Task: estimate the r2SCAN meta-GGA result for YSe₂ in P4/nmm.
Answer: volume 22.9 Å³/atom

Q: What does r2SCAN+rVV10 give for FrSiS₃ in Cc?
A: The volume is 29.1 Å³/atom.

Q: What does DFT (PBEsol) give for Ba₃CaS₄ in P4/mmm?
A: The volume is 29.7 Å³/atom.

Task: estimate the r2SCAN meta-GGA result for CuV₂O₆ in Amm2.
Answer: volume 14.4 Å³/atom

Q: What does DFT (PBEsol) give for TlLiZn₃O₄ in Cm?
A: The volume is 12.3 Å³/atom.

Q: What does r2SCAN meta-GGA give for Sc5Co4Zn in P4/mmm?
A: The volume is 16.2 Å³/atom.

Task: estimate the r2SCAN meta-GGA result for Sc₆IrZnO in F-43m.
Answer: volume 18.1 Å³/atom

Task: estimate the HSE06 hybrid DFT result for GaAs₃O₆ in P-62c.
Answer: volume 20.6 Å³/atom

Task: estimate the r2SCAN meta-GGA result for Zr₂MoIn in P4/mmm.
Answer: volume 20.4 Å³/atom

Task: estimate the AM05 result for spinel ZnGa₂O₄ in Fd-3m.
Answer: volume 10.4 Å³/atom

Task: estimate the DFT (PBEsol) result for CdBi₂O₆ in P-31m.
Answer: volume 14.1 Å³/atom
Experimentally, CdBi2O6 (P321) has a volume of 13.93 Å³/atom (diffraction).

Q: What does r2SCAN meta-GGA give for In₅GaAs₂Sb₄ in C2 (+1.5% biaxial strain in the (001) plane)?
A: The volume is 32.3 Å³/atom.

Q: What does r2SCAN meta-GGA give for Ti₂MnB₂ in Cmmm?
A: The volume is 10.4 Å³/atom.

Q: What does r2SCAN meta-GGA give for Sr₅Nb₄O₁₅ in P-3c1?
A: The volume is 13.3 Å³/atom.
Measurements on it find a volume of 13.30 Å³/atom (293 K, diffraction).

Task: estimate the r2SCAN meta-GGA result for Ti₅Nb in Amm2.
Answer: volume 17.6 Å³/atom

Q: What does r2SCAN meta-GGA give for B₁₇C₅ in P1?
A: The volume is 7.1 Å³/atom.

Q: What does r2SCAN+rVV10 give for Ag2VO2(AsO4) in P-1?
A: The volume is 12.7 Å³/atom.

Q: What does r2SCAN meta-GGA give for stishovite (SiO₂) in P4₂/mnm?
A: The volume is 7.8 Å³/atom.
In the lab, it shows a volume of 7.76 Å³/atom (diffraction).

Q: What does r2SCAN meta-GGA give for Nd₃NS₃ in Pnma?
A: The volume is 23.3 Å³/atom.

Q: What does rVV10 give for Hf₂SnS₂Se₄ in P3m1?
A: The volume is 25.1 Å³/atom.

Q: What does r2SCAN meta-GGA give for gudmundite (FeSbS)?
A: The volume is 16.5 Å³/atom.
As measured, FeSbS (P21/c) has a volume of 16.59 Å³/atom (diffraction).

Task: estimate the r2SCAN meta-GGA result for Hf3O3N2 in Cmcm.
Answer: volume 13.9 Å³/atom

Q: What does r2SCAN meta-GGA give for TiNb₃ in P4/mmm?
A: The volume is 17.7 Å³/atom.

Task: estimate the r2SCAN meta-GGA result for Sc₂CoCuGa₄ in Amm2.
Answer: volume 15.5 Å³/atom